Computed values

NaAlSi (space group P4/nmm) by WC => computed bandgap energy 0.00 eV; vs experiment: band gap = 0 eV (a metal, no gap)
DyMg₅CuAg₃ (space group P4mm) by a learned potential, quasi-harmonic to first order, on a structure that the potential relaxed and DFT didn't => αL (directional avg., 300 K, ML potential) 21.0 10⁻⁶/K, MLIP-predicted mode-averaged Gruneisen parameter at T = 300 K 1.73, αV KT (300 K, ML potential) 3.53 MPa/K, lattice thermal expansion coefficient (1/a)(da/dT) at 300 K with an ML potential 26.0 10⁻⁶/K, b-axis CTE at 300 K (ML potential) 26.0 10⁻⁶/K, linear thermal expansion coefficient αc at 300 K calculated with a machine learning interatomic potential 11.0 10⁻⁶/K
Ca₃GaP₃ (space group Pnma) by r²SCAN+rVV10 => density 2.99 g/cm³, formation energy ΔEcp relative to the most competing phases -25 meV atom⁻¹, E_coh 4.11 eV/atom
CdHgSeTe (space group P3m1) by PET-OMAD-S (machine-learned potential) => wavenumber of the lowest-lying optical phonon at the Brillouin zone centre (negative if imaginary) 21.90 cm-1
Ag5Fe3Al2S10 (space group Pm) by r2SCAN => mean atomic volume 21.0 Å^3/atom
Cr₂VO₅ (space group Cc) by r²SCAN+U => maximum magnetic moment on an individual atom 2.44 μ_B
WRe (space group Pm3̄m) by AM05 => electronic DOS in a window of about ±0.2 eV centered on the Fermi energy 0.857 states/eV per atom
Al₄SbP₃ (space group P4̄3m) by PBE => B0 72 GPa
B2 TaMo by PBE => electronic DOS in a window of about ±0.4 eV centered on the Fermi energy 0.702 states/eV per atom, ΔE_mix vs. Im3̄m Mo and Im3̄m Ta -188.4 meV atom⁻¹
La₂TeBr₂ (space group P3̄m1) by r²SCAN+rVV10 => density 5.49 g/cm³, formation energy ΔEcp relative to the most competing phases 35 meV atom⁻¹, E_coh 4.73 eV/atom, DOS at EF 0.46 per eV per atom
Na₂FeF₄ (space group Pbam), transition: Curie by r²SCAN+U fit to orders => Weiss temperature θ from a fit to spin-configuration energies 7 K
fluorite HfO₂ by HSE06 => E_form -3.56 eV/atom; vs experiment: HfO2 (monoclinic, P21/c): formation enthalpy = -1144.7 kJ/mol (298 K)
c-BP, (110) in-plane biaxial strain of -0.75% by PBEsol => density 3.044 g/cm³, average nearest-neighbor distance ⟨dNN⟩ 1.945 Å, minimum distance from P to its nearest neighbors 1.945 Å, largest P–ligand distance in the first coordination shell 1.953 Å, out-of-plane strain ε⊥ for the (110) orientation 0.209 %; vs experiment: unstrained BP (cubic, F-43m): density = 2.9 g/cm³ (298 K)
Cs3NiO2(O2)2 (space group P-1) by r²SCAN+U => formation energy ΔEcp relative to the most competing phases 16 meV atom⁻¹
NiTa₅S₄ (space group Aem2) by r2SCAN => total magnetic moment per atom 0.00 μ_B/atom
NaNbF₆ (space group Fm3̄m) by HSE06 => total magnetic moment per atom 0.00 μ_B/atom